PtNaPS2O2 (space group Ima2, no. 46) by r²SCAN => static dielectric constant 6.2
ordered Mg0.5Hg0.5PbP2 (space group I-4, no. 82) by PBEsol+D3 => E_f 0.02 eV per atom
BaSrMnSe3 (space group Pnma), at 300 K by r2SCAN+rVV10 => median group velocity vg of the heat carriers in the direction of maximum thermal conductivity 1.4 km/s, median lifetime of the phonons responsible for heat conduction along the easiest heat-flow direction 6.8 ps
C18H14O2S2 (space group P-1, no. 2), under 1 GPa by HSE06+D3(BJ) => calculated band gap 1.25 eV
AlIn2Pd4Sr (space group R-3m, no. 166) by r²SCAN => G-modulus 28.3 GPa, modulus of elasticity in tension 75.6 GPa, Poisson's ratio ν 0.34, density 8.05 g/cm3, bulk modulus B 69.6 GPa, universal elastic anisotropy (AU) 0.56
AgPN2 (space group I-42d, no. 122), conduction electrons by r2SCAN with spin–orbit coupling => max. power factor/τ (T = 300 K) 2.8 ×10¹⁰ W/(m K² s), max. power factor/τ (T = 600 K) 7.8 ×10¹⁰ W/(m K² s), max. power factor/τ (T = 900 K) 14 ×10¹⁰ W/(m K² s)
PtScSi (space group P-6m2, no. 187) by r²SCAN => 3d-projected electron count per Sc site in the occupied bands 1.9, DOS-weighted average of E − EF over occupied Sc 3d states -2.74 eV, 5d-projected electron count per Pt site in the occupied bands 9.0, DOS-weighted average of E − EF over occupied Pt 5d states -4.11 eV, 3p-projected electron count per Si site in the occupied bands 3.1, DOS-weighted average of E − EF over occupied Si 3p states -3.78 eV
Tm3Na3TeSe8 (space group R-3m, no. 166) by HSE06 (remark: 4f levels left out) => calculated band gap 1.98 eV
RbZnBe3F9 (space group P-6c2) by r²SCAN => C11 85.0 GPa, C12 35.2 GPa, C13 38.8 GPa, C33 83.7 GPa, C44 23.1 GPa
rubidium hexachlorostannate (Rb2SnCl6) (space group Fm-3m, no. 225), (331) slab, terminated by 2 Cl (out of RbCl3) over RbCl (out of RbCl3) and Sn, from the bulk band edges by HSE06 => surface electron affinity 4.39 eV
SrCaAg2 (space group Amm2) by r²SCAN => C11 55.2 GPa, C12 27.9 GPa, C13 27.5 GPa, C22 43.8 GPa, C23 23.2 GPa, C33 49.4 GPa
InY (space group Cmcm, no. 63) by PET-OMat-S (machine-learned potential) => lowest optical phonon frequency at Γ (imaginary shown as negative) 57.67 cm^-1
Ir2W (space group Pnma, no. 62) by r²SCAN => volume 14.6 Å^3/atom
Mo5Ta2 (space group C2/m, no. 12), using the V2Mo5 cell parameters by HSE06 => calculated band gap 0.00 eV
2H-barium nickelate, (0001) plane strained biaxially by -2% by HSE06 => volume 12.7 Å^3/atom; vs expt.: unstrained BaNiO3 (P63/mmc): volume = 13.20 Å³/atom (diffraction)
Ge0.96875Sn0.03125/ZnSe on Ge(110) by HSE06 with spin–orbit coupling (remark: this method failed a lab check: barrier for electrons) => electron barrier from Ge0.96875Sn0.03125 into ZnSe 0.110 eV
bismuth triazide (Bi(N3)3) (space group P-1, no. 2) by G0W0@r2SCAN => calculated QP gap at the G0W0 level 3.84 eV
β-gallium telluride by r2SCAN with spin–orbit coupling (remark: The undoped crystal's own electrons and holes change the coefficient by 10 μV/K or more up to 10¹⁸ per cm³ at 600 K and up to 10¹⁹ at 900 K, and the second set's often at heavier doping and lower temperature too. Those values hang on the gap, and on giving electrons and holes the same relaxation time. r2SCAN usually makes a gap too narrow. HSE06 gives these bands a gap of 0.78 eV) => undoped conductivity σ along lattice vector a divided by scattering time τ at room temperature 0.00021 ×10¹⁸ per Ω m s, undoped conductivity σ along lattice vector a divided by scattering time τ at 600 K 0.044 ×10¹⁸ per Ω m s, undoped conductivity σ along lattice vector a divided by scattering time τ at 900 K 0.35 ×10¹⁸ per Ω m s, undoped electrical conductivity over relaxation time along the c axis at room temperature 0.00045 ×10¹⁸ per Ω m s, undoped electrical conductivity over relaxation time along the c axis at 600 K 0.090 ×10¹⁸ per Ω m s, undoped electrical conductivity over relaxation time along the c axis at 900 K 0.64 ×10¹⁸ per Ω m s
GeF2 (space group P212121) by r2SCAN+D4 => calculated smallest direct gap 4.79 eV
ytterbium arsenide (YbAs) (space group Fm-3m, no. 225) by r2SCAN+rVV10 (remark: in its own antiferromagnetic order) => magnetization M 0.00 Bohr magnetons per atom
FeCo2Ni (space group Cmme) by r²SCAN => R at λ = 450 nm 57 %, R at λ = 550 nm 63 %, R at λ = 633 nm 64 %, R at λ = 650 nm 64 %
Co5NiTe8 (space group F-43m, no. 216) by r2SCAN with spin–orbit coupling => Ni orbital moment for magnetization along the a axis 0.014 Bohr magnetons
Pd3PtP (space group C2/m, no. 12) by PBEsol => E_f -0.42 eV per atom
PtCu3 (space group Pm-3m) by r²SCAN => square root of the per-axis mean-square displacement (MSD) of Pt at 0 K 0.030 Å, square root of the per-axis mean-square displacement (MSD) of Cu at 0 K 0.042 Å